Task: give the experimental result for Li2U4W4O25 (C2/c, Z = 4, diffraction).
Answer: cell volume 1949 Å³

Task: give the experimental result for Al2Cu (θ (tetragonal), I4/mcm, Z = 4).
Answer: cell volume 179.3 Å³

Task: give the experimental result for Li4Nd3Ge4 (Immm, Z = 2, 200 K, diffraction).
Answer: cell volume 439.5 Å³

Task: give the experimental result for La2O2S (hexagonal, P-3m1, 5 atoms per cell).
Answer: cell volume 99.21 Å³

Q: What cell volume has been measured for Cu2HgGeS4 (I-42m, Z = 2, powder X-ray diffraction)?
A: 316.2 Å³.

Q: What cell volume has been measured for Zn3Ti (L1_2 (AuCu3 type), Pm-3m, Z = 1)?
A: 62.01 Å³.

Q: What cell volume has been measured for TaB2 (C32, P6/mmm, Z = 1, 73 at% B, quenched)?
A: 26.71 Å³.

Q: What cell volume has been measured for BeF2 (quartz type, P3121, Z = 3)?
A: 101.4 Å³.

Task: give the experimental result for CoF2 (rutile, P42/mnm, Z = 2).
Answer: cell volume 70.47 Å³

Q: What cell volume has been measured for TiAlPt (P63/mmc, 6 atoms per cell, single crystal, single-crystal X-ray diffraction)?
A: 91.64 Å³.

Q: What cell volume has been measured for MoS2 (P63/mmc, 6 atoms per cell)?
A: 106.4 Å³.

Q: What cell volume has been measured for CdS (cubic, F-43m, 8 atoms per cell)?
A: 196.1 Å³.

Q: What cell volume has been measured for HgBa2CuO4 (P4/mmm, Z = 1)?
A: 140.8 Å³.

Q: What cell volume has been measured for MnH4C6N2Cl2 (Pnma, Z = 4, 298 K, diffraction)?
A: 883 Å³.

Q: What cell volume has been measured for H12C6NClO2 (P212121, Z = 4, 173 K, diffraction)?
A: 795.9 Å³.

Q: What cell volume has been measured for AlH3 (R-3c, hexagonal axes, 24 atoms per cell, powder)?
A: 202.3 Å³.